Calculated properties

formula	symmetry	case	method	volume [Å³ per atom]	expt.
C15 HfZn$_2$	#227	+1.6% biaxial strain in the (001) plane	r²SCAN	16	unstrained HfZn2 (Fd-3m): volume 16.34 Å³/atom (diffraction)
TiCuAl$_2$	#123	-	PET-MAD-S 1.6 (machine-learned potential)	14	-
InAlPSb	#156	-	PET-OMAD-S (machine-learned potential)	27	-
Y2Au	Pnma	-	r²SCAN	26	volume 26.05 Å³/atom (293 K, diffraction)
Zr$_6$Co$_2$Cu	#140	-	GGA-PBE	19	-
RbGeCl3	R3m	-	GGA-PBEsol	29	RbGeCl3 (P21/m): volume 30.86 Å³/atom (diffraction)
hcp Y	#194	-	GGA-PBE	33	volume 33.79 Å³/atom (diffraction)
MnClF2	I4/mcm	-	r²SCAN+U+rVV10	17	-
BaCuScTe3	Cmcm	-	HSE06+D3	27	-
Sr$_2$PtGeO$_6$	#225	-	r²SCAN	12	-
RbKPtC$_2$	#11	-	r²SCAN+rVV10	24	-
SrLaFe$_2$O$_6$	#148	-	r²SCAN	12	-
TlLuF$_4$	#57	-	HSE06	19	-
rhombohedral K$_2$LiAlF$_6$	-	-	r²SCAN+rVV10	12	volume 12.56 Å³/atom (diffraction)
MoPt2-type VPt$_2$	-	-	LDA	14	volume 14.39 Å³/atom (diffraction)
SrPtAs	#187	-	r²SCAN+rVV10	23	-